DFT results

When Li5RhO4 (C2/m) is calculated with TPSS (remark: doubtful: it includes the strain energy of another functional's geometry), the E_f is -1.59 eV per atom.

When Cs3MoF8 (I-42m) is calculated with r2SCAN+U+rVV10 (remark: the magnetic order is undecided), the magnetization M is 0.08 Bohr magnetons per atom.

When caesium bismuthide (Cs3Bi) (Fm-3m) is calculated with r2SCAN+rVV10, the conduction-band density-of-states effective mass is 0.17 m_0, the NC (300 K) is 1.8e+18 cm^-3, the CB1–CB2 separation is 0.33 eV, the hole effective mass mp* is 0.92 m_0, the hole DOS mass mdh is 3.0 m_0 and the effective density of states in the valence band at room temperature is 1.3e+20 cm^-3.

We ran r2SCAN+rVV10 on α-dibasic lead sulfate and found that its energy separation between the two highest valence bands is 0.08 eV.

When K3Tl3MgBr8 (R-3m) is calculated with r2SCAN+rVV10, the mean Bader atomic volume of potassium is 21.8 Å3, the mean Bader atomic volume of thallium is 33.2 Å3, the mean Bader atomic volume of magnesium is 6.2 Å3 and the mean Bader atomic volume of bromine is 41.0 Å3.

We ran HSE06 on La2Al2Se3S (Cm) and found that its E_f is -1.58 eV per atom.

We ran optPBE-vdW on LiTiCoSn (F-43m) and found that its E_f is -0.42 eV per atom.

When LiLa2US6 (P21/c) is calculated with r²SCAN, the E_f is -2.08 eV per atom.

When CuSn5 (Cmmm) (on the lattice of AgSn5) is calculated with HSE06 (remark: doubtful: it relaxed to a cell whose proportions differ from the given one's by over 8%), the lowest ω_opt(Γ) (< 0 if imaginary) is -52.37 1/cm.

When LaOs2Si2 (I4/mmm) is calculated with r²SCAN, the real part of the dielectric function at 633 nm is 5.2 and the imaginary dielectric function ε2(633 nm) is 9.1.

We ran PBEsol on AlN (Fm-3m) (-1% biaxial strain in the (111) plane) and found that its atomic volume is 8.1 Å3/atom. When unstrained AlN (P63mc) is measured, the volume is 10.43 Å³/atom (diffraction).

When SrPd4Bi (F-43m) is calculated with r²SCAN, the unscreened Drude plasma energy is 3.48 eV, the ħω of the lowest plasmon is 9.17 eV, the plasmonic figure of merit −ε′/ε″ at 633 nm is 0.58, the solar absorptance of an opaque sample is 40 %, the light transmittance τv of a 10 nm layer is 30 % and the interband ε2 averaged over 800–2500 nm is 38.

When MnV2TeO7 (P-1) (at 300 K) is calculated with r2SCAN+U, the median mean free path of heat carriers is 61 nm, the κ-weighted median phonon speed is 2.7 km/s and the thermal-conductivity-weighted median phonon lifetime is 17 ps.

We ran r2SCAN with HSE06 band edges on a Sc-site vacancy (VSc) in scandium orthotantalate (ScTaO4) (Pnc2) (remark: further charges may be stable) and found that its no-phonon line energy for electron trapping by the defect in charge state 0 is 3.52 eV, its relaxation energy E_rel (electron capture, initial charge 0) is 1.35 eV, its mean energy of the phonons coupled to electron capture by a center of charge 0 is 85 meV, its lower limit of the Huang-Rhys parameter for electron capture at q = 0 is 15.9, its classical ΔEb for nonradiative electron capture at charge 0 is 0.87 eV and its vertical emission energy for radiative electron capture by the 0 state is 2.16 eV.

When zirconium(IV) sulfide (ZrS2) (P63mc) is calculated with r2SCAN+rVV10, the electron effective mass is 0.78 m_0.

We ran r²SCAN on CoNiVSi3 (I212121) and found that its highest phonon frequency at q = 0 for the cell used in the calculation is 427.2 1/cm and its enthalpy of mixing ΔH_mix from the P-4m2 end members Co2VSi3 and Ni2VSi3 is -52.35 meV atom⁻¹.